Computed values

MoRu2Ni (space group No. 187), pressure: 6 GPa; WC; computed band-gap energy 0.0 eV
Ni2AuCuSn4 (space group No. 164); r2SCAN+rVV10; computed band-gap energy 0.0 eV
C15H8F2O (space group No. 31); HSE06; computed band-gap energy 3.6 eV
K3SbSe4 (space group No. 161); HSE06; computed band-gap energy 2.4 eV
SiO2 (space group P6322); PBEsol0; computed band-gap energy 8.1 eV; vs observed: SiO2 (P3221): optical gap = 9.65 eV (low-loss EELS onset)
Zn2Ga (space group No. 227); r²SCAN; computed band-gap energy 0.0 eV
InGa2Sb3 (space group Cc); r²SCAN (remark: without spin-orbit coupling); computed band-gap energy 0.2 eV
PbSb2O6 (space group P-31m), at 7.5 GPa; HSE06@PBE; computed band-gap energy 3.1 eV; vs observed: PbSb2O6 (P-31m) at ambient pressure: band gap = 3.54 eV (powder, UV-vis diffuse reflectance)